Simulation summary

1. CaTeO3 in Pnma: HSE volume per atom 15.2 Å³/atom [measured: CaTeO3 (P-1): volume 16.45 Å³/atom (275 K, diffraction)]
2. Sc2FeCoC2 in P42/mcm: r²SCAN volume per atom 13.3 Å³/atom
3. YGaN2 in P-4m2, -3% biaxial strain in the (001) plane: r²SCAN volume per atom 14.4 Å³/atom
4. YAuAs2 in P4/nmm: r2SCAN+rVV10 volume per atom 20.1 Å³/atom
5. zinc-blende BeSe in F-43m, -0.75% uniaxial strain along [111]: GFN1-xTB (tight binding) volume per atom 16.9 Å³/atom
6. Ni4Be2BiTe in P4/nmm: r2SCAN+rVV10 volume per atom 14.8 Å³/atom
7. CsNa2Cu2Cl7 in P2/c: r2SCAN+rVV10 volume per atom 24.0 Å³/atom
8. MnNiAs in P42/mmc: r²SCAN volume per atom 14.9 Å³/atom